Simulation summary

compound & space group & theory & heat capacity at 50 K and constant volume [J/(mol K)] & heat capacity at 100 K and constant volume [J/(mol K)] & heat capacity at 200 K and constant volume [J/(mol K)] & heat capacity at 298 K and constant volume [J/(mol K)] & heat capacity at 600 K and constant volume [J/(mol K)] & heat capacity at 1000 K and constant volume [J/(mol K)] & experimental value \\
\hline
Magnéli phase V5O9 & P-1 & r2SCAN+U & 18 & 80 & 199 & 263 & 323 & 339 & - \\
Ag$_2$B$_2$Se$_3$S & C2 & DFT-r2SCAN & 58.4 & 104.0 & 148.8 & 170.4 & 190.4 & 196.0 & - \\
NiC2N4H2 & Pnnm & DFT-r2SCAN & 14.4 & 49.5 & 98.1 & 126.0 & 166.5 & 189.9 & - \\
HP-Bi$_2$O$_3$ & P31c & DFT-r2SCAN & 34.0 & 61.5 & 93.0 & 107.0 & 119.5 & 123.0 & Bi2O3 (P21/c): heat capacity 114 J/(mol K) (298.15 K, evaluated compilation) \\
BiO(IO$_3$) & Pca2$_1$ & r2SCAN+rVV10 & 31.8 & 63.6 & 102.0 & 121.2 & 140.4 & 146.4 & - \\
CuAl2-type Ta$_2$Ni & - & DFT-r2SCAN & 22.8 & 48.9 & 66.0 & 70.5 & 73.8 & 74.4 & - \\
CdSnAsP & I2$_1$2$_1$2$_1$ & r2SCAN+rVV10 & 34.8 & 62.0 & 85.6 & 92.8 & 98.0 & 99.2 & - \\
Li2ZrF6 & P-31m & DFT-r2SCAN & 25.2 & 81.0 & 153.9 & 185.4 & 213.3 & 220.5 & - \\
RbMgScCl$_6$ & P$\bar{3}$1c & r2SCAN+rVV10 & 77.4 & 141.3 & 193.5 & 209.7 & 220.5 & 223.2 & - \\
Ba$_2$CaCuGa$_2$F$_{14}$ & C2/c & DFT-r2SCAN & 92 & 218 & 366 & 426 & 478 & 492 & - \\
La$_2$Cr$_3$O$_{12}$ & Fddd & DFT-r2SCAN & 80 & 163 & 258 & 309 & 381 & 406 & - \\
BaSbBr & P2$_1$/m & r2SCAN+rVV10 & 42.6 & 63.9 & 72.0 & 73.5 & 74.4 & 74.7 & - \\
perovskite NaSbO3 & Pnma & DFT-r2SCAN & 10.0 & 39.0 & 77.0 & 96.0 & 115.5 & 121.0 & - \\
Nd2Mo2O7 & I41/a & r2SCAN+U & 36 & 91 & 175 & 217 & 257 & 268 & - \\
rock-salt TlBr & - & r2SCAN+rVV10 & 39.6 & 46.8 & 49.0 & 49.6 & 49.8 & 49.8 & TlBr (Pm-3m): heat capacity 12.07 cal/(mol K) (298.15 K) \\
MnSc2ZrS6 & R3 & DFT-r2SCAN & 50 & 130 & 204 & 227 & 244 & 247 & - \\